DFT results

Compound & Symmetry & Case & Functional & Remark & Result & experiment \\
\hline
ordered Sr0.5Ca0.5GeSe2 & P2/m & +2.4% (001) biaxial strain & r2SCAN & - & theoretical smallest direct gap 1.515 eV & - \\
Ca2ZrTiO6 & P4/mmm & - & DD-r2SCANH & - & theoretical smallest direct gap 4.113 eV; median energy of the optical transitions 9.157 eV & - \\
Cu2Ga2STe3 & C2 & +5.4% shear strain between [100] and [010] & BLYP+U & - & theoretical smallest direct gap 0.189 eV & - \\
LiAgTlAlS4 & I-4 & - & HSEsol & - & theoretical smallest direct gap 2.205 eV & - \\
Cs3K3H4F2 & C2 & - & HSE12s & - & theoretical smallest direct gap 4.019 eV & - \\
B-Ta2O5 & - & - & MS2 & - & theoretical smallest direct gap 3.510 eV & Ta2O5 (Amm2): band gap 4.0 eV (powder, diffuse reflectance) \\
Cd2HgZn3S6 & P3m1 & -2% biaxial strain in the (10-10) plane & HSEsol+SOC & - & theoretical smallest direct gap 1.763 eV & - \\
velikite (Cu2HgSnS4) & - & uniaxial [110] strain of -2% & HSE06 & - & theoretical smallest direct gap 0.789 eV & unstrained Cu2HgSnS4 (I-42m): optical gap 0.9 eV (at an unstated temperature) \\
strontium titanium lead oxide Sr2TiPbO6 & Fm-3m & - & HSE06 & - & theoretical smallest direct gap 3.488 eV; hole mass (harmonic mean over directions) 1.136 m_e & - \\
InGaBP3 & P63mc & - & HSE06 & - & theoretical smallest direct gap 0.678 eV & - \\
Ca4GeS5 & - & (100) film, about 9 Å thick (on the ordered crystal's own axes), with Pb for the outermost Ca & r2SCAN & - & theoretical smallest direct gap 1.959 eV & - \\
copper calcium gallium telluride CuCa2GaTe4 & I-42m & - & HSE06 & - & theoretical smallest direct gap 1.769 eV & - \\
CaBeSi2N4 & I-4 & - & B3PW91 & - & theoretical smallest direct gap 5.036 eV & - \\
zinc-blende AlAs & F-43m & uniaxial [110] strain of +3% & HSE06 & - & theoretical smallest direct gap 2.629 eV & unstrained AlAs (F-43m): smallest direct gap 3.0 eV (300 K) \\
CuPN2 & I-42d & uniaxial [110] strain of +2.25% & r2SCAN50 & - & theoretical smallest direct gap 7.052 eV & - \\
cesium sodium rhodium chloride CsNa2RhCl6 & R-3 & under 8 GPa pressure & LDA & - & theoretical smallest direct gap 1.884 eV & - \\
AsS & C2/c & under 1.5 GPa pressure & GW (G₀W₀@r2SCAN) & - & theoretical smallest direct gap 2.118 eV & - \\
CuBC4N4 & P-43m & +2.4% (111) biaxial strain & HSE06 & - & theoretical smallest direct gap 4.911 eV & - \\
ordered ZnS0.5Se0.25Te0.25 & R3m & - & HSE06 & - & theoretical smallest direct gap 1.243 eV; hole mass (harmonic mean over directions) 0.314 m_e & - \\
KCaScF6 & P-6 & - & DD-RSH-CAM & - & theoretical smallest direct gap 13.08 eV & - \\
ordered Zr0.5Ti0.5Se3 & P-1 & cell parameters taken from ZrTiTe6 & HISS & - & theoretical smallest direct gap 1.936 eV & - \\
InAl7N5AsP2 & Pm & +2% uniaxial deformation along [010], cell otherwise fixed & HSE06 & - & theoretical smallest direct gap 0.564 eV & - \\
Pb2SeO4F2 & C2/c & - & HSE06 & - & theoretical smallest direct gap 4.995 eV & - \\
InGa6P4Sb3 & Cm & uniaxial [010] strain of +1.5% & WC & doubtful: the gap is so narrow that the bands may be crossed or inverted & theoretical smallest direct gap 0.070 eV & - \\